With DFT (r2SCAN), we obtain for Ca2Pd2ZnAl (#72) a magnitude of CQ(Pd) of 11.3 MHz, a highest-frequency Pd NQR line of 3.10 MHz, a main component Vzz of the EFG tensor at Zn of 1.38 ×10²¹ V/m², an EFG asymmetry parameter η at the Zn site of 0.21, a magnitude of CQ(Zn) of 4.07 MHz and a highest-frequency Zn NQR line of 1.21 MHz.

With DFT (r2SCAN), we obtain for L12 Hf3Al a volume of 20 Å³/atom.

Calculations on Ni5P6TeO24 (R3) with r²SCAN+U yield an effective mass of electrons of 5.10 mₑ.

Calculations on a vacant I site in rhombohedral BiI3 with hybrid DFT (HSE06) (remark: further charges may be stable) yield an ε(+/-) − Ev of 1.75 eV and an Ec − ε(+/-) of 1.34 eV.

With DFT (r2SCAN), we obtain for Ni6PdCu5 (Immm) an unscreened plasma frequency of 5.23 eV, a root mean square (RMS) electron velocity on the Fermi surface of 3.45 ×10⁵ m/s, a product of electrical resistivity ρ and carrier mean free path λ of 8.67 ×10⁻¹⁶ Ω m², a minimum plasma frequency of 5.01 eV, a largest principal plasma frequency of 5.35 eV and a best-axis ρλ of 8.01 ×10⁻¹⁶ Ω m².

Calculations on amorphous Ti65Zr27Si8 oxide with r²SCAN+rVV10 (remark: a learned potential made the glass) yield an optical dielectric constant of 5.12 and a static dielectric constant ε0 of 25.9.

With DFT (r2SCAN), we obtain for fluorite ZrO2 a self-trapped electron level depth of 0.96 eV, an EST (electron) of 0.07 eV and an energy gain from electron self-localization on a metal or metalloid atom of 0.07 eV.

With DFT (r2SCAN), we obtain for CoPd3As2 (#72) a volume of 15 Å³/atom.

Calculations on Ba2GeO4 (P21/c) with DFT (r2SCAN) yield an occupation n_2p per O atom of 5.2 and a centre of gravity of the occupied O 2p states with respect to the top of the valence band of -1.23 eV.

With PBE0, we obtain for C2N2Se3 (Pnma) a calculated Eg (direct) of 3.688 eV.

With r²SCAN with HSE06 band edges, we obtain for substitutional F on the S site in Mg2ZnSeS2 (#36) (defect formation energy minimized over growth conditions) (remark: further charges may be stable) a formation energy for EF in the middle of the band gap of 1.12 eV.

With r²SCAN + SOC, we obtain for electron carriers in BiScSe3 (#11) (remark: The undoped crystal's own electrons and holes change the coefficient by 10 μV/K or more up to 10¹⁸ per cm³ at 600 K and up to 10¹⁹ at 900 K, and the second set's often at heavier doping and lower temperature too. Those values hang on the gap, and on giving electrons and holes the same relaxation time. r2SCAN usually makes a gap too narrow. HSE06 gives these bands a gap of 0.84 eV) a Seebeck coefficient (1e+18 cm⁻³ doping, 300 K) of -445 uV/K, a Seebeck coefficient (1e+19 cm⁻³ doping, 300 K) of -252 uV/K, a Seebeck coefficient (1e+20 cm⁻³ doping, 300 K) of -95 uV/K and a Seebeck coefficient (1e+21 cm⁻³ doping, 300 K) of -20 uV/K.

Calculations on Ba3GeS5 (#62) (r2SCAN+rVV10 optimized structure) with B3LYP yield a calculated Eg^dir of 3.58 eV. Experimentally, Ba3GeS5 (Pnma) has a band gap of 3.0 eV (orthorhombic, single crystal).

With DFT (r2SCAN), we obtain for Ba2AsF7 (#15) a ΔE(VB1–VB2) of 0.00 eV.

Calculations on TaPt2Cu (#59) with DFT (r2SCAN) yield a shear elastic modulus of 93.0 GPa, an elastic modulus of 249 GPa, a Poisson's coefficient ν of 0.34, a density of 17.8 g/cm^3, a modulus of hydrostatic compression of 254 GPa and a universal elastic anisotropy index of 0.48.

Calculations on LiCoPO4 (#15) with r²SCAN+U yield a calculated Eg^dir of 3.44 eV. In experiments on LiCoPO4 (Pnma), the optical gap is 4.6 eV (powder, main absorption edge in diffuse reflectance).